Computed values

1. tetragonal AuAl5Te8 (P-42m): r²SCAN and r²SCAN+rVV10 refractive index n_⊥ for polarisation normal to c 2.815, n (E ∥ c) 2.876
2. theta-dinickel silicide (P63/mmc): r2SCAN meta-GGA N_3d(E_F) of Ni in states/(eV·Ni atom) 0.62, N_3p(E_F) of Si in states/(eV·Si atom) 0.31
3. Ca4Al6O12S (I-43m): r2SCAN meta-GGA principal EFG component V_zz at the Ca site -0.36 ×10²¹ V/m², asymmetry parameter of the electric field gradient at Ca 0.00, absolute value of the nuclear quadrupole coupling constant of calcium 0.354 MHz, highest NQR transition frequency for Ca 0.076 MHz, principal EFG component V_zz at the Al site 0.74 ×10²¹ V/m², asymmetry parameter of the electric field gradient at Al 0.00
4. orthorhombic InGa4P2N2Sb (Imm2): PET-OMat-S (machine-learned potential) bulk modulus 82 GPa
5. monoclinic Mn2TiF8 (C2/m): r²SCAN+U 46 component of the elastic stiffness tensor in Voigt notation 0.9 GPa
6. orthorhombic Mg5S3SeTe (Imm2), at 2 gigapascals: DFT (PBEsol) lowest optical phonon frequency at Γ (imaginary shown as negative) 40.73 cm^-1, average high-frequency dielectric constant 4.673, isotropically averaged refractive index n(λ → ∞) 2.162
7. tetragonal Ta4FeSi (P4/mcc): r²SCAN with spin-orbit coupling in second variation μ_orb of the most magnetic atom (r2SCAN) 0.035 Bohr magnetons
8. Pb2MgSn3S6 (C2/m): PET-MAD-S 1.6 (machine-learned potential) shear modulus (VRH average) 17.49 GPa, Young's modulus (Voigt–Reuss–Hill average) 45.09 GPa, Poisson's ratio (Voigt–Reuss–Hill average) 0.289, longitudinal sound velocity v_l (polycrystalline) 3.283 km s⁻¹, speed of sound (shear waves, polycrystal) 1.788 km s⁻¹, Debye temperature from elastic wave velocities 203.2 K
9. tetragonal Ba3MnS5 (I4/mcm): r²SCAN+rVV10 electron DOS effective mass 4.8 m_0, N_c at 300 K 2.6e+20 cm^-3, E(next same-spin CB) − E(lowest CB) 0.00 eV, effective mass of a hole (m*_h) 2.0 m_0, effective hole mass for density of states calculations 3.4 m_0, effective density of states for holes at T = 300 K 1.6e+20 cm^-3
10. hexagonal diamond silicon (P63/mmc): r2SCAN meta-GGA calculated energy band gap 0.62 eV; vs measured: band gap 1.2 eV (4-layer polytype, optical transmission)
11. triclinic CaZrGeO5 (P-1), vacancy on the oxygen sublattice, Wyckoff position 2i (0.07, 0.66, 0.87), at the chemical potential limit that most favours the defect: r²SCAN with HSE06 band edges (remark: further charges may be stable) formation energy with the Fermi level at midgap 1.15 eV
12. cubic ZnSc2Te4 (Fd-3m): r²SCAN+rVV10 ε_2 at 3 eV excluding the intraband (Drude) term 6.4, ε_2 at 5 eV excluding the intraband (Drude) term 8.2
13. largely disordered Al3Mg in contact with a-ZrO2, interfacial oxygen 7 nm⁻²: r2SCAN meta-GGA (remark: a learned potential made the glass; this method failed its lab check) effective work function of the metal on the dielectric 3.292 eV
14. monoclinic CdZn2TeSe2 (Cc): r²SCAN+rVV10 crystallographic density D_x 5.62 g/cc, cohesive energy 2.78 eV atom⁻¹
15. tetragonal Ba7Bi2AsO2 (I4/mmm): r²SCAN+rVV10 11 component of the elastic stiffness tensor in Voigt notation 72.7 GPa, 12 component of the elastic stiffness tensor in Voigt notation 25.7 GPa, 13 component of the elastic stiffness tensor in Voigt notation 24.7 GPa, 33 component of the elastic stiffness tensor in Voigt notation 55.5 GPa, 44 component of the elastic stiffness tensor in Voigt notation 17.0 GPa, 66 component of the elastic stiffness tensor in Voigt notation 22.4 GPa
16. monoclinic Sr3CuIn3 (C2/m): r2SCAN meta-GGA DOS at the Fermi level 0.62 per eV per atom
17. orthorhombic Ti2Pd3 (Cmcm): r2SCAN meta-GGA Ti-projected mean phonon frequency 203 cm^-1, Pd-projected mean phonon frequency 122 cm^-1
18. triclinic La2SiO4(CO3) (P-1): r2SCAN meta-GGA volume per atom 12.9 Å3/atom
19. wurtzite-derived magnesium germanium nitride, element: Mg: an NMR calculation (GIPAW in PBEsol, calibrated on measured shifts) mean shift of ²⁵Mg 67.7 ppm
20. cubic V3In (Pm-3n), keeping the Ta3In lattice: DFT-LDA net spin moment 0.34 μB/atom
21. orthorhombic Sc2Si (Pnma): r2SCAN meta-GGA J_s 0.35 T, spin polarization at E_F -13 %
22. tetragonal strontium lanthanum aluminate (I4mm): r2SCAN meta-GGA isochoric specific heat capacity (298 K) 0.435 kJ/(kg K)
23. monoclinic Ca2NiTeO6 (P21/c), T = 300 K: r²SCAN+U frequency below which phonons contribute 50% of κ_L in 100 nm grains 91 cm^-1, frequency below which phonons contribute 90% of κ_L in 100 nm grains 210 cm^-1
24. trigonal BaMgZnP2 (P3m1): r²SCAN+rVV10 shear modulus G 42 GPa, elastic modulus (E) 102 GPa
25. tetragonal Sc6CrS8 (I4/mmm): r2SCAN meta-GGA formation energy from the elements -2.00 eV atom⁻¹
26. Mg2Ag5Sn (I4/mmm): r2SCAN meta-GGA formation energy from the elements -0.08 eV atom⁻¹
27. tetragonal CuGaSe2(110) covered by cubic VFeSb(110): r²SCAN+rVV10 interfacial work of separation 2.03 J m-2, shortest nearest-neighbour distance across the interface 2.35 Å, interfacial dipole shift 0.0990 eV
28. monoclinic Ca2Au2Al (C2/c): r2SCAN meta-GGA ε_2 at 0.5 eV excluding the intraband (Drude) term 88, ε_2 at 0.75 eV excluding the intraband (Drude) term 49, ε_2 at 1 eV excluding the intraband (Drude) term 36, ε_2 at 1.25 eV excluding the intraband (Drude) term 26, ε_2 at 1.5 eV excluding the intraband (Drude) term 17, ε_2 at 2 eV excluding the intraband (Drude) term 9.9
29. monoclinic Ca2ZnPuO6 (P21/c): r²SCAN+U average Bader volume of Ca 11.8 Å3, average Bader volume of Zn 8.8 Å3, average Bader volume of Pu 13.5 Å3, average Bader volume of O 13.5 Å3
30. cubic NaBr(100) covered by cubic Pt(100): r²SCAN+rVV10 (remark: this method failed a lab check: work of separation) interfacial work of separation 0.698 J m-2
31. trigonal Hf2TiS6 (P-3m1): HSE06 hybrid DFT calculated minimum direct band gap 1.41 eV, calculated electronic band gap E_g with SOC included 1.30 eV
32. low-barium disilicate: r2SCAN meta-GGA gravimetric heat capacity (T = 300 K) 0.491 kJ/(kg K)